Calculated properties

Formula, Symmetry, Theory, Result, expt.
Al11PtSr, C2/m, r2SCAN, hull distance 78 meV per atom; crystal binding energy relative to isolated atoms 3.87 eV/atom; DOS at EF 0.34 per eV per atom; band value of the electronic specific heat coefficient 10.5 mJ/(mol K²); ρ_calc 4.22 g/cm^3; formation energy per atom including spin-orbit coupling -0.251 eV/atom, -
Cr4Ta2C3As3, C2/c, r2SCAN, hull distance 156 meV per atom; crystal binding energy relative to isolated atoms 5.39 eV/atom; DOS at EF 0.49 per eV per atom; band value of the electronic specific heat coefficient 13.8 mJ/(mol K²); ρ_calc 8.93 g/cm^3; formation energy per atom including spin-orbit coupling -0.276 eV/atom, -
Sn4InCu3Sr2, P-4m2, r2SCAN, hull distance 22 meV per atom; crystal binding energy relative to isolated atoms 3.44 eV/atom; DOS at EF 0.30 per eV per atom; band value of the electronic specific heat coefficient 7.1 mJ/(mol K²); ρ_calc 6.74 g/cm^3; formation energy per atom including spin-orbit coupling -0.365 eV/atom, -
Ag6Zn2Ga, C2/c, r2SCAN, hull distance 55 meV per atom; crystal binding energy relative to isolated atoms 2.54 eV/atom; DOS at EF 0.26 per eV per atom; band value of the electronic specific heat coefficient 5.58 mJ/(mol K²); ρ_calc 9.46 g/cm^3, -
Sn2Ni3CuS8, Imm2, r2SCAN, hull distance 42 meV per atom; crystal binding energy relative to isolated atoms 3.88 eV/atom; DOS at EF 0.42 per eV per atom; band value of the electronic specific heat coefficient 14.0 mJ/(mol K²); ρ_calc 4.78 g/cm^3; formation energy per atom including spin-orbit coupling -0.450 eV/atom, -
Ni4Sr3P4, Immm, r2SCAN, hull distance 79 meV per atom; crystal binding energy relative to isolated atoms 4.28 eV/atom; DOS at EF 0.57 per eV per atom; band value of the electronic specific heat coefficient 14.9 mJ/(mol K²); ρ_calc 5.36 g/cm^3, -
SnAuPdNi, F-43m, r2SCAN, hull distance 96 meV per atom; crystal binding energy relative to isolated atoms 4.03 eV/atom; DOS at EF 0.44 per eV per atom; band value of the electronic specific heat coefficient 4.12 mJ/(mol K²); ρ_calc 12.68 g/cm^3; formation energy per atom including spin-orbit coupling -0.170 eV/atom, -
YMg4In2, P42/mnm, r2SCAN, hull distance 59 meV per atom; crystal binding energy relative to isolated atoms 2.49 eV/atom; DOS at EF 0.47 per eV per atom; band value of the electronic specific heat coefficient 7.77 mJ/(mol K²); ρ_calc 4.10 g/cm^3, -
RuSrSb2, P4/nmm, r²SCAN+rVV10, hull distance 79 meV per atom; crystal binding energy relative to isolated atoms 4.18 eV/atom; DOS at EF 0.39 per eV per atom; band value of the electronic specific heat coefficient 3.72 mJ/(mol K²); ρ_calc 6.85 g/cm^3; formation energy per atom including spin-orbit coupling -0.618 eV/atom, -
Sr2Rh2Zn, Immm, r2SCAN, hull distance 0.0 meV per atom; crystal binding energy relative to isolated atoms 3.56 eV/atom; DOS at EF 0.41 per eV per atom; band value of the electronic specific heat coefficient 4.85 mJ/(mol K²); ρ_calc 6.61 g/cm^3, -
GaPt2Y, P6_3/mmc, r2SCAN, hull distance 19 meV per atom; crystal binding energy relative to isolated atoms 5.71 eV/atom; DOS at EF 0.49 per eV per atom; band value of the electronic specific heat coefficient 4.64 mJ/(mol K²); ρ_calc 12.21 g/cm^3; formation energy per atom including spin-orbit coupling -1.102 eV/atom, -
SnAg4Ba, F-43m, r2SCAN, hull distance 91 meV per atom; crystal binding energy relative to isolated atoms 3.00 eV/atom; DOS at EF 0.03 per eV per atom; band value of the electronic specific heat coefficient 0.42 mJ/(mol K²); ρ_calc 8.39 g/cm^3; formation energy per atom including spin-orbit coupling -0.200 eV/atom, -
IrGe, Pnma, r2SCAN, hull distance 0.0 meV per atom; crystal binding energy relative to isolated atoms 5.84 eV/atom; DOS at EF 0.51 per eV per atom; band value of the electronic specific heat coefficient 2.42 mJ/(mol K²); ρ_calc 14.08 g/cm^3; formation energy per atom including spin-orbit coupling -0.311 eV/atom, "Sommerfeld coefficient = 3.52 mJ/(mol K²) (below 6 K, from the heat capacity, on a polycrystal), formation enthalpy = -66.21 kJ/mol (direct synthesis calorimetry)"
Cu3Al, P4/mmm, r2SCAN, hull distance 11 meV per atom; crystal binding energy relative to isolated atoms 4.01 eV/atom; DOS at EF 0.28 per eV per atom; band value of the electronic specific heat coefficient 2.68 mJ/(mol K²); ρ_calc 7.48 g/cm^3, -
Ba8Pt4Sc3O18, Pm-3m, r2SCAN, hull distance 0.0 meV per atom; crystal binding energy relative to isolated atoms 5.66 eV/atom; DOS at EF 0.42 per eV per atom; band value of the electronic specific heat coefficient 33.0 mJ/(mol K²); ρ_calc 6.98 g/cm^3; formation energy per atom including spin-orbit coupling -2.571 eV/atom, -
V2FeNi, P4/mmm, r2SCAN, hull distance 131 meV per atom; crystal binding energy relative to isolated atoms 4.70 eV/atom; DOS at EF 1.12 per eV per atom; band value of the electronic specific heat coefficient 10.56 mJ/(mol K²); ρ_calc 7.21 g/cm^3, -
MgZr4Se8, C2/m, r2SCAN, hull distance 6 meV per atom; crystal binding energy relative to isolated atoms 5.00 eV/atom; DOS at EF 0.38 per eV per atom; band value of the electronic specific heat coefficient 11.7 mJ/(mol K²); ρ_calc 5.28 g/cm^3, -
Au2PtMg5, Pbam, r2SCAN, hull distance 32 meV per atom; crystal binding energy relative to isolated atoms 3.23 eV/atom; DOS at EF 0.33 per eV per atom; band value of the electronic specific heat coefficient 6.24 mJ/(mol K²); ρ_calc 8.24 g/cm^3; formation energy per atom including spin-orbit coupling -0.588 eV/atom, -
ScPt2, C2/m, r2SCAN, hull distance 38 meV per atom; crystal binding energy relative to isolated atoms 6.31 eV/atom; DOS at EF 0.43 per eV per atom; band value of the electronic specific heat coefficient 3.06 mJ/(mol K²); ρ_calc 14.66 g/cm^3; formation energy per atom including spin-orbit coupling -1.144 eV/atom, -
In5PtMg8, I-4m2, r2SCAN, hull distance 64 meV per atom; crystal binding energy relative to isolated atoms 2.45 eV/atom; DOS at EF 0.33 per eV per atom; band value of the electronic specific heat coefficient 10.9 mJ/(mol K²); ρ_calc 5.10 g/cm^3; formation energy per atom including spin-orbit coupling -0.210 eV/atom, -
Pd2P, Pnma, r2SCAN, hull distance 66 meV per atom; crystal binding energy relative to isolated atoms 4.30 eV/atom; DOS at EF 0.47 per eV per atom; band value of the electronic specific heat coefficient 3.30 mJ/(mol K²); ρ_calc 9.25 g/cm^3, -
Sn6Co4La, I-42m, r2SCAN, hull distance 63 meV per atom; crystal binding energy relative to isolated atoms 4.00 eV/atom; DOS at EF 0.47 per eV per atom; band value of the electronic specific heat coefficient 12.3 mJ/(mol K²); ρ_calc 8.49 g/cm^3; formation energy per atom including spin-orbit coupling -0.141 eV/atom, -
InPt4Ba, F-43m, r2SCAN, hull distance 95 meV per atom; crystal binding energy relative to isolated atoms 5.13 eV/atom; DOS at EF 0.30 per eV per atom; band value of the electronic specific heat coefficient 4.26 mJ/(mol K²); ρ_calc 14.47 g/cm^3; formation energy per atom including spin-orbit coupling -0.559 eV/atom, -
BaLa2Si6, P6/mmm, r2SCAN, hull distance 76 meV per atom; crystal binding energy relative to isolated atoms 4.76 eV/atom; DOS at EF 0.58 per eV per atom; band value of the electronic specific heat coefficient 12.33 mJ/(mol K²); ρ_calc 4.72 g/cm^3, -
Ni8Mg2YLa, R3m, r2SCAN, hull distance 0.0 meV per atom; crystal binding energy relative to isolated atoms 4.35 eV/atom; DOS at EF 0.58 per eV per atom; band value of the electronic specific heat coefficient 16.4 mJ/(mol K²); ρ_calc 7.19 g/cm^3, -
HgCu2NaCl6, C2/c, r²SCAN+U+rVV10, hull distance 50 meV per atom; DOS at EF 0.23 per eV per atom; band value of the electronic specific heat coefficient 5.4 mJ/(mol K²); ρ_calc 3.97 g/cm^3; formation energy per atom including spin-orbit coupling -0.964 eV/atom, -
Au2GeBi2, P-1, r2SCAN, hull distance 101 meV per atom; crystal binding energy relative to isolated atoms 2.97 eV/atom; DOS at EF 0.39 per eV per atom; band value of the electronic specific heat coefficient 4.60 mJ/(mol K²); ρ_calc 11.98 g/cm^3; formation energy per atom including spin-orbit coupling 0.102 eV/atom, -
NbRuB3, Cmcm, r2SCAN, hull distance 0.0 meV per atom; crystal binding energy relative to isolated atoms 6.86 eV/atom; DOS at EF 0.36 per eV per atom; band value of the electronic specific heat coefficient 4.25 mJ/(mol K²); ρ_calc 7.98 g/cm^3, -
Ga4Sc3Y2, P2_1/c, r2SCAN, hull distance 0.0 meV per atom; crystal binding energy relative to isolated atoms 4.24 eV/atom; DOS at EF 0.53 per eV per atom; band value of the electronic specific heat coefficient 11.25 mJ/(mol K²); ρ_calc 4.98 g/cm^3, -
Sn3ZnPt4Ca2, P-4m2, r2SCAN, hull distance 67 meV per atom; crystal binding energy relative to isolated atoms 4.60 eV/atom; DOS at EF 0.54 per eV per atom; band value of the electronic specific heat coefficient 12.6 mJ/(mol K²); ρ_calc 10 g/cm^3; formation energy per atom including spin-orbit coupling -0.753 eV/atom, -
TiRhCa2O6, P2_1/c, r2SCAN, hull distance 22 meV per atom; crystal binding energy relative to isolated atoms 5.79 eV/atom; DOS at EF 0.40 per eV per atom; band value of the electronic specific heat coefficient 9.4 mJ/(mol K²); ρ_calc 4.85 g/cm^3, -
Cu2RuSc2, I4/mmm, r2SCAN, hull distance 0.0 meV per atom; crystal binding energy relative to isolated atoms 4.86 eV/atom; DOS at EF 0.41 per eV per atom; band value of the electronic specific heat coefficient 4.85 mJ/(mol K²); ρ_calc 6.81 g/cm^3, -